First-principles data

PBEsol predicts that MgCdV2O7 [C2] (remark: doubtful: two programs disagree under PBEsol) has an average linear thermal expansion coefficient at 300 K of 4.446 ppm/°C.

r²SCAN predicts that orthorhombic Pt2SnBi [Pmmn] has a G of 36.4 GPa, a Young's modulus of 99.6 GPa, a Poisson's ratio ν of 0.37, a crystallographic density Dx of 13.8 g/cc, a bulk modulus under hydrostatic loading of 126 GPa and a universal anisotropy index A^U of 0.84.

r²SCAN gives monoclinic Ba2P6O17(10-1) [P21] (terminated by O (out of BaO) over half a plane of O, half a plane of O, P, O, Ba (out of BaO) and O, from the bulk band edges) a CBM depth below vacuum of 2.90 eV.

r²SCAN+rVV10 gives Cmcm TiSi2(021) on C2/c SrAl4O7(110) a shortest distance across the interface of 1.70 Å and an interface dipole barrier of 2.20 eV.

r²SCAN gives Y8Ag2In [C2/m] a magnetic moment of 0.09 μ_B/atom.

r²SCAN+rVV10 gives monoclinic YBiCoS5 [P21] (remark: the magnetic order is undecided) a magnetic moment of 0.12 μ_B/atom.

r²SCAN gives monoclinic Sr3PtIn [C2/m] a B0 of 28 GPa.

QSGW with the vertex gives orthorhombic HgCl2 (corrosive sublimate) [Pnma] (on the r2SCAN+rVV10 structure) a computed electronic band gap of 5.63 eV. When it is measured, the optical gap is 4.45 eV (300 K, optical absorption edge).